DFT results

SbAsN6 [R3, rhombohedral] was studied in r2SCAN (remark: without LO-TO splitting), where its highest phonon wavenumber at q = 0 (without LO–TO splitting) equals 891 cm-1. BaSr2Ag4 [Immm, orthorhombic] was studied in HSE06, where its DOS near E_F (about ±0.2 eV) equals 0.436 states/eV per atom. C28H14F10N4 [P-1, triclinic] was studied in HSE06, where its calculated E_g (direct) equals 3.04 eV and its calculated band gap in the presence of spin-orbit coupling equals 3.02 eV. Within r²SCAN+rVV10, C18H12F4 [P-1, triclinic] is found to have a second-order elastic constant C24 of 9.8 GPa, a second-order elastic constant C25 of -4.4 GPa, a second-order elastic constant C26 of -9.1 GPa, a second-order elastic constant C34 of -0.9 GPa, a second-order elastic constant C35 of -1.4 GPa and a second-order elastic constant C36 of -2.6 GPa. C9H12N4S [P-1, triclinic] was studied in r²SCAN+rVV10, where its mean Bader charge on carbon atoms equals 0.33 e, its mean Bader charge on hydrogen atoms equals 0.10 e, its mean Bader charge on nitrogen atoms equals -1.04 e and its mean Bader charge on sulfur atoms equals -0.05 e. Within r²SCAN+SOC, Mn4Co8Ga3Si [R-3m] is found to have a spin magnetization μ₀M of 1.15 T. Ca2PtRhSi2 [P2_1/m, monoclinic] (+1.5% (001) biaxial strain) was studied in r2SCAN, where its volume per atom equals 20.2 A^3/atom. Ga2Al3As5 [Cm, monoclinic] was studied in GFN1-xTB (tight binding), where its Debye temperature from elastic constants equals 302.3 K. RbKAuSb [Ama2, orthorhombic] was studied in r²SCAN+rVV10, where its calculated energy band gap equals 1.31 eV. Within r²SCAN+rVV10, Nd(NH2SO3)3·2H2O [P-1] (remark: 4f levels left out) is found to have a hydrostatic pressure coefficient of the energy gap of 106 meV/GPa, a calculated derivative of the band gap with respect to ln V of -2.85 eV, a calculated a_V (lowest direct gap) of -2.59 eV and a bulk modulus of 26.8 GPa. Within r²SCAN+rVV10 shifted to the HSE06 gap, SrZnSnSe4 [Ama2] is found to have a n_∞ of 2.50, an optical permittivity ε_opt of 6.26, a refractive index n (λ = 589 nm) of 2.72, an optical birefringence (λ → ∞) of 0.240, a birefringence at 589 nm of 0.322 and an E_onset (direct absorption, α = 1/μm) of 2.74 eV. the tetragonal MoO2(101)/monoclinic Ta2O5(100) interface was studied in r²SCAN+rVV10 (remark: this method failed a lab check: work of separation), where its interface separation energy equals 2.77 J/m^2. Within r2SCAN, Zr2NbGe [P4/mmm, tetragonal] is found to have an occupation n_4d per Zr atom of 3.1, a centre of gravity of the occupied Zr 4d states with respect to the Fermi energy of -1.60 eV, an occupation n_4d per Nb atom of 4.3, a centre of gravity of the occupied Nb 4d states with respect to the Fermi energy of -1.22 eV, an occupation n_4s per Ge atom of 1.3 and a centre of gravity of the occupied Ge 4s states with respect to the Fermi energy of -8.79 eV. Within r2SCAN, KLi2As [Pmmn, orthorhombic] (T/K = 300) is found to have a median speed of heat-carrying phonons along the lowest-κ direction of 1.5 km/s and a median phonon lifetime (heat-carrying modes, minimum-κ direction) of 7.1 ps. amorphous Si81Ca19 oxynitride with 38% N was studied in r²SCAN+rVV10 (remark: a learned potential made the glass; the cells have voids), where its dens. equals 2.71 g/cm3. Within r²SCAN+rVV10, V2MoTe5Se [Cm, monoclinic] is found to have an occupation n_3d per V atom of 3.9, a centre of gravity of the occupied V 3d states with respect to the top of the valence band of -1.62 eV, an occupation n_4d per Mo atom of 5.3, a centre of gravity of the occupied Mo 4d states with respect to the top of the valence band of -2.52 eV, an occupation n_5s per Te atom of 1.8 and a centre of gravity of the occupied Te 5s states with respect to the top of the valence band of -11.21 eV. Experiment gives CaAgP (P-62m) a volume of 19.93 Å³/atom (diffraction). Within r2SCAN, CaAgP [Pnma] is found to have a volume per atom of 20.0 A^3/atom. Within r2SCAN, NiAu2Zn [Fm-3m, cubic] is found to have a colour parameter L* of 81, a CIELAB a* (+ red, − green) of 1, a color parameter b* of 4 and a C* value in CIELAB color space of 4. C14H12CoF2O6 [P2_1/c, monoclinic] was studied in r²SCAN+rVV10, where its second-order elastic constant C44 equals 9.6 GPa, its second-order elastic constant C55 equals 10.6 GPa, its second-order elastic constant C66 equals 8.7 GPa, its second-order elastic constant C15 equals 12.0 GPa, its second-order elastic constant C25 equals 1.3 GPa and its second-order elastic constant C35 equals 3.9 GPa. Within r²SCAN+SOC, conduction electrons in CaAl2Ge2O8 [P-3, trigonal] is found to have a S (300 K, doping 1e+18 cm⁻³) of -390 μV/K, a S (300 K, doping 1e+19 cm⁻³) of -201 μV/K and a S (300 K, doping 1e+20 cm⁻³) of -62 μV/K. HoCuAl [P-62m, hexagonal] was studied in r2SCAN (remark: 4f levels left out), where its calculated energy band gap equals 0.00 eV. Within r2SCAN, CsFeHfS3 [P-1, triclinic] is found to have an energy above hull (E_hull) of 23 meV atom⁻¹, an E_coh per atom of 4.86 eV atom⁻¹, a mass per unit volume of 5.18 g/cm3 and a heat of formation with spin-orbit effects included of -1.429 eV atom⁻¹. Ti3Mn2Ru [P4/mmm, tetragonal] was studied in r2SCAN, where its abs. cross section per particle volume (small sphere in water, 400–700 nm) equals 10 μm²/μm³ and its abs. cross section per particle volume (small sphere in water, 700–1350 nm) equals 5.4 μm²/μm³. Within r2SCAN, Pd3Zn [I4/mmm, tetragonal] is found to have an unscreened Drude plasma energy of 4.43 eV, a smallest principal Drude plasma energy ħω_p of 3.95 eV, a plasmonic FOM (−Re ε/Im ε) at 633 nm of 0.28, a solar absorptivity of the opaque material of 37 %, a luminous transmittance of a 10 nm thick film of 21 % and a width of the hyperbolic frequency range of 0.00 eV. Within r²SCAN+rVV10, Sc3In2Se6 [C2/m, monoclinic] is found to have a calculated energy band gap of 0.00 eV. Within r2SCAN, the Va_Cu^{×} defect in ZrNiCu [Cmcm, orthorhombic] (Cu-rich limit) is found to have a formation energy before geometry optimization of 1.64 eV and a total magnetic moment change ΔM of 0.0 μ_B. Within r²SCAN+U and HSE06, MgV5O10 [P1, triclinic] is found to have a highest electromechanical coupling k² in the thickness-shear mode of 2.0 %, a maximum effective transverse piezoelectric coefficient e_31,f of 0.65 C/m² and a (e_31,f²/ε)_max of 2.8 GPa. YCoB2 [Pnma] (at 300 K) was studied in r2SCAN, where its phonon frequency at 50% of cumulative κ_lat (grain size 100 nm) equals 120 cm-1 and its phonon frequency at 90% of cumulative κ_lat (grain size 100 nm) equals 180 cm-1. CoZn3Te4 [P-42m] was studied in PET-OMat-S (machine-learned potential), where its incompressibility equals 45 GPa. Within r2SCAN, Sr3CaMg2Se6 [C2, monoclinic] is found to have a formation energy from the elements of -1.99 eV atom⁻¹. Mn3HTe2Br [P222_1, orthorhombic] was studied in HSE06+D3, where its calculated E_g (direct) equals 1.30 eV and its mass per unit volume equals 5.16 g/cm3. The H_i defect in Sr2SnS4 [Ama2, orthorhombic] was studied in HSE06, where its (+1/-1) charge transition level above the VBM equals 2.52 eV and its (+1/-1) charge transition level below the CBM equals 1.09 eV.